Calculated properties

With PBEsol, we obtain for the Sn_Al defect in ordered Al0.5In1.5S3 [R3] (1 in every 4 substituted) a lattice constant a of 6.480 Å, a lattice constant c of 17.43 Å, a mean distance from the doped site to its 6 nearest neighbours of 2.629 Å and a change in volume per atom of 2.444 %.
Experimentally, Ti3C2Ge (P63/mmc) at ambient pressure has a = 3.084, c = 17.8 Å (powder, energy-dispersive XRD) and a density of 5.55 g/cm³. With r2SCAN, we obtain for 312 MAX phase Ti3C2Ge (at 4.5 GPa) a lattice constant a of 3.066 Å, a lattice constant c of 17.68 Å, a density of 5.543 g/cm³, a mean distance to the nearest neighbour of 2.200 Å, a shortest distance from Ge to its first shell of neighbours of 2.718 Å and a longest distance from Ge to its first shell of neighbours of 3.066 Å.
Measurements on KAs4O6Cl (P6/mmm) find a = 5.252, c = 8.88 Å (X-ray diffraction). With r2SCAN, we obtain for KAs4O6Cl [P6/mmm] a lattice constant a of 5.257 Å, a lattice constant c of 8.925 Å, a density of 3.655 g/cm³ and a mean distance to the nearest neighbour of 2.060 Å.
In the lab, ZrTe (P-6m2) shows a = 3.764, c = 3.86 Å (295 K, powder X-ray diffraction). Calculations on WC-type ZrTe with r2SCAN yield a lattice constant a of 3.806 Å, a lattice constant c of 3.868 Å, a density of 7.487 g/cm³, a mean distance to the nearest neighbour of 2.927 Å, a shortest distance from Te to its first shell of neighbours of 2.927 Å and a longest distance from Te to its first shell of neighbours of 2.927 Å.